Measured properties

Q: What conventional cell volume has been measured for La3S4 (I-43d, Z = 4)?
A: 663.1 Å³.

Task: give the experimental result for Eu3Bi2S4F4 (tetragonal 3244-type, I4/mmm, Z = 2, 300 K, powder XRD).
Answer: conventional cell volume 539.1 Å³

Q: What conventional cell volume has been measured for MgO (rocksalt, Fm-3m, Z = 4, bulk crystal)?
A: 74.94 Å³.

Task: give the experimental result for RbCoF3 (Pm-3m, 5 atoms per cell).
Answer: conventional cell volume 70.29 Å³